[lab-measured] Cu2BiPO6 (Pnma, Z = 4, diffraction): unit cell volume = 474.6 Å³, or 11.86 Å³ per atom